{"formula": "YTiNi", "sg": "P4/nmm", "xc": "DFT (PBEsol)", "volume [Å³/atom]": 18.8}
{"formula": "Bi₂BaO₅", "sg": "Cmcm, orthorhombic", "case": "n-type conduction", "xc": "r2SCAN + spin-orbit coupling", "remark": "The undoped crystal's own electrons and holes change the coefficient by 10 μV/K or more up to 10²⁰ per cm³ at 300 K, up to 10²⁰ at 600 K and up to 10²¹ at 900 K, and the second set's often at heavier doping and lower temperature too. Those values hang on the overlap, and on giving electrons and holes the same relaxation time. r2SCAN can close a real gap. HSE06 gives these bands no gap", "Seebeck coefficient at 600 K (doping 1e+18 per cm³) [μV/K]": -13, "Seebeck coefficient at 600 K (doping 1e+19 per cm³) [μV/K]": -17, "Seebeck coefficient at 600 K (doping 1e+20 per cm³) [μV/K]": -50, "Seebeck coefficient at 600 K (doping 1e+21 per cm³) [μV/K]": -47}
{"formula": "AuY₂Mg", "sg": "P4/mmm, tetragonal", "case": "(110) surface plane, 7.8 Å thick film", "xc": "mBEEF", "work function [eV]": 3.66}
{"formula": "SrAu2Al2", "sg": "I4/mmm", "xc": "DFT (r2SCAN)", "net magnetic moment [μB/atom]": 0.00}
{"formula": "delafossite CoPdO₂", "sg": "R-3m, rhombohedral", "case": "biaxially strained by +2.4% in the (0001) plane, cell otherwise fixed", "xc": "DFT (r2SCAN)", "remark": "without LO-TO splitting", "highest zone-center phonon frequency [cm-1]": 681, "experimental value": "unstrained CoPdO2 (delafossite, R-3m): highest zone-centre phonon = 730 cm⁻¹ (single crystal)"}
{"formula": "CoW", "sg": "P6₃/mmc, hexagonal", "xc": "DFT (r2SCAN)", "mean interband ε2 from 800 to 2500 nm": 61}
{"formula": "VRb₂F₅", "sg": "P4/mmm, tetragonal", "xc": "r2SCAN+U shifted to the HSE06 gap", "onset of direct absorption at 1 per μm [eV]": 6.21, "calculated onset above band gap [eV]": 2.43, "onset of direct absorption at 10 per μm [eV]": 6.24, "direct absorption at 589 nm [per μm]": 0.00, "efficiency of an ideal solar cell 0.5 μm thick by direct absorption [%]": 0.0}
{"formula": "orthorhombic copper germanate", "sg": "Pmma, orthorhombic", "xc": "DFT (LDA)", "volume [Å³/atom]": 11.4, "experimental value": "volume = 11.95 Å³/atom (diffraction)"}
{"formula": "CuAg", "sg": "P4/mmm, tetragonal", "xc": "EAM (force field)", "bulk modulus [GPa]": 117}
{"formula": "TiPd4", "sg": "I4/m", "xc": "DFT (r2SCAN)", "plasma frequency [eV]": 2.74, "rms Fermi velocity [×10⁵ m/s]": 2.04, "resistivity times mean free path [×10⁻¹⁶ Ω m²]": 14.9, "lowest plasma frequency [eV]": 2.72, "highest plasma frequency [eV]": 2.77, "resistivity times mean free path along best axis [×10⁻¹⁶ Ω m²]": 13.0}
{"formula": "Co₃ScAs₂", "sg": "C2/m, monoclinic", "xc": "DFT (r2SCAN)", "formation energy [eV/atom]": -0.50}
{"formula": "C2H10Li2N2O8S2", "sg": "C2/c", "case": "electrons", "xc": "HSE06 + spin-orbit coupling", "Seebeck coefficient at 900 K (doping 1e+18 per cm³) [μV/K]": -640, "Seebeck coefficient at 900 K (doping 1e+19 per cm³) [μV/K]": -442, "Seebeck coefficient at 900 K (doping 1e+20 per cm³) [μV/K]": -247, "Seebeck coefficient at 900 K (doping 1e+21 per cm³) [μV/K]": -80}
{"formula": "WCoP₂", "sg": "P6₃/mmc, hexagonal", "case": "Cu at the Co position (Cu_Co), substituted fraction x = 1/8", "xc": "r2SCAN-L", "density of states within about 0.4 eV of the Fermi level [states/eV per atom]": 0.378}
{"formula": "Ga₂Ru₃Cr", "sg": "P-3m1, trigonal", "case": "double counting: fixed, kelvin: 600", "xc": "PBEsol+DMFT at 600 K with a fixed double counting", "magnetic ions' share of the states at the poorer edge of the gap by DMFT, taken as 0 if there is no gap or a wide band sets it [%]": 0.00}
{"formula": "MnMgO₄", "sg": "C222₁, orthorhombic", "xc": "r2SCAN+U", "electrons per atom (filled shells, Mn 3d)": 4.7, "band centre from the Fermi level (filled shells, Mn 3d) [eV]": -5.22, "electrons per atom (filled shells, O 2p)": 4.8, "band centre from the Fermi level (filled shells, O 2p) [eV]": -3.54}
{"formula": "V₂RbBr₈", "sg": "P-1, triclinic", "xc": "r2SCAN+U+rVV10", "net magnetic moment [μB/atom]": 0.27}
{"formula": "Ni₅YAs₂", "sg": "Immm, orthorhombic", "xc": "DFT (r2SCAN)", "electrons per atom (filled shells, Y 4d)": 2.2, "band centre from the Fermi level (filled shells, Y 4d) [eV]": -3.00, "electrons per atom (filled shells, Ni 3d)": 8.8, "band centre from the Fermi level (filled shells, Ni 3d) [eV]": -2.09, "electrons per atom (filled shells, As 4s)": 1.6, "band centre from the Fermi level (filled shells, As 4s) [eV]": -12.68}
{"formula": "monoclinic Ta₆S", "xc": "DFT (r2SCAN)", "shear modulus [GPa]": 82.2, "Young's modulus [GPa]": 217, "Poisson ratio": 0.32, "density [g/cm³]": 15.1, "hydrostatic bulk modulus [GPa]": 203, "universal anisotropy index": 0.28, "experimental value": "density = 15.21 g/cm³ (directly measured density)"}
{"formula": "InGeS3", "sg": "P-31m", "case": "holes", "xc": "r2SCAN + spin-orbit coupling", "Seebeck coefficient at 600 K (doping 1e+18 per cm³) [μV/K]": 708, "Seebeck coefficient at 600 K (doping 1e+19 per cm³) [μV/K]": 509, "Seebeck coefficient at 600 K (doping 1e+20 per cm³) [μV/K]": 311, "Seebeck coefficient at 600 K (doping 1e+21 per cm³) [μV/K]": 118}
{"formula": "VMgBr₄", "sg": "P2/m, monoclinic", "xc": "r2SCAN+U+rVV10", "electron mass within layers [m_e]": 3.9, "electron density of states mass [m_e]": 11, "effective density of conduction states at 300 K [per cm³]": 9.8e+20, "distance to the next conduction band of its spin [eV]": 0.01, "hole mass [m_e]": 9.6, "hole mass within layers [m_e]": 7.6}
{"formula": "vanadium(III) fluoride (VF₃)", "sg": "C2/c, monoclinic", "xc": "r2SCAN+U", "magnetisation [T]": 0.46}
{"formula": "W₄V₅Nb₂", "sg": "P-1, triclinic", "xc": "DFT (r2SCAN)", "wavelength (dip in reflectance) [nm]": 400, "reflectance (dip in reflectance) [%]": 53}
{"formula": "Ag₁₋ₓHfₓ (x = 0.25)", "sg": "P6₃/mmc, hexagonal", "case": "random solid solution", "xc": "DFT (r2SCAN)", "formation energy [eV/atom]": 0.09}
{"formula": "B2 CoAl", "sg": "Pm-3m", "xc": "vdW-DF-cx", "net magnetic moment [μB/atom]": 0.00}